DFT results

At the r2SCAN+rVV10 level, CaLa4As5 (space group Immm) shows an elastic stiffness constant C44 of 20.0 GPa, an elastic stiffness constant C55 of 54.2 GPa and an elastic stiffness constant C66 of 21.3 GPa.

At the r2SCAN+U level, Fr3Pu2Cl8 (space group P-1) shows a mean Bader charge on francium atoms of 0.89 e, a mean Bader charge on plutonium atoms of 1.84 e and a mean Bader charge on chlorine atoms of -0.79 e.

At the r2SCAN+rVV10 shifted to the HSE06 gap level, BaAg2SiSe2S2 (space group C2) shows a long-wavelength refractive index of 2.47, a clamped-ion dielectric permittivity ε(∞) of 6.10, a n at 589 nm of 2.64, an optical birefringence (λ → ∞) of 0.137, an optical birefringence at 589 nm of 0.169 and a photon energy at which the direct absorption coefficient reaches 1 μm⁻¹ of 2.89 eV.

According to DFT-r2SCAN, WNi2Rh2 (space group C2/m) has an electric field gradient Vzz at W of 5.82 ×10²¹ V/m², an asymmetry parameter η of the W EFG tensor of 0.55, an electric field gradient Vzz at Ni of -0.64 ×10²¹ V/m², an asymmetry parameter η of the Ni EFG tensor of 0.70, a modulus of the nickel nuclear quadrupole coupling e²Qq/h of 2.51 MHz and a highest ν_NQR(Ni) of 1.35 MHz.

At the DFT-r2SCAN level, Hf3NbO8 (space group P-4m2) (under biaxial strain of -2.25% in the (001) plane) shows an average in-plane stress (tensile positive) of -15.13 GPa.

At the r2SCAN+U level, Al2Mo4O9 (space group P-3c1) shows a bulk elastic modulus of 212 GPa.

According to HSE06+D3, plumbic chloride (PbCl4) (space group I-42m) has a volume of 34.8 Å3/atom. In experiments on PbCl4 (C2/c), the volume is 30.40 Å³/atom (150 K, diffraction).

According to r2SCAN+rVV10, BaPu2Se4 (space group Cmcm) has an electric field gradient Vzz at Ba of 7.25 ×10²¹ V/m², an asymmetry parameter η of the Ba EFG tensor of 0.10, a modulus of the barium nuclear quadrupole coupling e²Qq/h of 41.4 MHz and a highest ν_NQR(Ba) of 20.7 MHz.

At the DFT-PBEsol level, CaZrWO6 (space group P312) (remark: doubtful) shows a reciprocal of the direction-averaged inverse hole effective mass of 3.947 m0.

According to DFT-r2SCAN, CoNi2Ir3 (space group C2/m) has a plasma frequency of 6.47 eV, an rms electron group velocity at EF of 4.50 ×10⁵ m/s, a figure of merit ρ0λ of 6.12 ×10⁻¹⁶ Ω m², a minimum plasma energy ħω_p of 5.37 eV, a plasma frequency along the direction where it is highest of 7.29 eV and a ρ × λ (best axis) of 5.14 ×10⁻¹⁶ Ω m².

According to r2SCAN+rVV10, Sr5As2OS (space group P4/mmm) (remark: without LO-TO splitting) has a highest-frequency Γ mode without LO–TO splitting of 407 cm-1.

At the r2SCAN+rVV10 level, ordered Cd0.5Zn0.5Te (space group Cm) shows a centroid of the Cd-projected phonon DOS of 98 cm-1, a centroid of the Zn-projected phonon DOS of 135 cm-1 and a centroid of the Te-projected phonon DOS of 112 cm-1.

At the SevenNet-0 (machine-learned potential) level, Ta5Mo3 (space group Cmmm) shows a lowest zone-center optical phonon frequency (negative if imaginary) of 62.27 cm-1.

According to HSE06 + spin-orbit coupling, free carriers (electrons) in ZnBeSe2 (space group Pna2_1) has a max. power factor/τ (T = 300 K) of 18 ×10¹⁰ W/(m K² s), a max. power factor/τ (T = 600 K) of 50 ×10¹⁰ W/(m K² s) and a max. power factor/τ (T = 900 K) of 82 ×10¹⁰ W/(m K² s).

According to DFT-r2SCAN, ScOsO4 (space group P2_1/c) has a separation of the two highest valence bands in the VBM spin channel of 0.00 eV.

According to r2SCAN+rVV10, C26H20N2O2S4 (space group P-1) has a volume of 10.3 Å3/atom.